First-principles data

TiIrP in F-43m, at 2 GPa / DFT-r2SCAN / computed minimum direct band gap: 1.855 eV
SrCa2N2 in P-3m1 / DFT (LDA) / computed minimum direct band gap: 1.757 eV
rhombohedral BaSrTe2O8 in R-3 / DFT-PBEsol / computed minimum direct band gap: 2.521 eV
Pb2LaNbO6 in I4/m, on the lattice of Ba2LaNbO6 / DFT-PBEsol / computed minimum direct band gap: 1.838 eV
monoclinic Rb3NaAuICl2 in Pm / DSH+SOC / computed minimum direct band gap: 4.802 eV
rhombohedral MgGe2Zn2O5 in R3m / DFT-HSE06 / computed minimum direct band gap: 1.572 eV / orientationally averaged effective hole mass (harmonic average): 0.811 m₀
monoclinic ZrGa2F8 in C2/m, at the lattice parameters of TiGa2F8 / GW (G0W0@r²SCAN) / computed minimum direct band gap: 7.276 eV
Mg2Pb3S3Se2 in Imm2, +2% biaxial strain in the (001) plane / vdW-DF2 / computed minimum direct band gap: 1.112 eV
orthorhombic InAlB2N4 in Pmm2 / evGW@r²SCAN / computed minimum direct band gap: 4.035 eV
monoclinic CaNb2O6 in C2/m / vdW-DF-C09 / computed minimum direct band gap: 3.507 eV
cubic GaAl3N4 in P-43m / RS-DDH / computed minimum direct band gap: 5.035 eV [experimental value: Al0.75Ga0.25N (alloy, wurtzite, P63mc): band gap 5.25 eV (film, 300 K, deep-UV photoluminescence)]
monoclinic CsRbLi4I6 in C2/m / DD-RSH-CAM / computed minimum direct band gap: 5.919 eV
tetragonal GeIn2Te4 in I-4 / DFT-HSE06 / computed minimum direct band gap: 1.680 eV / orientationally averaged effective hole mass (harmonic average): 0.557 m₀
tetragonal CsSrCl3 / BLYP / computed minimum direct band gap: 5.124 eV
alpha-cristobalite SiO2, (001) surface, 7.0-Å-thick slab / DFT-PBEsol / computed minimum direct band gap: 3.577 eV [experimental value: bulk SiO2 (P42/mnm): optical gap 8.75 eV (single crystal, 290 K, optical absorption threshold)]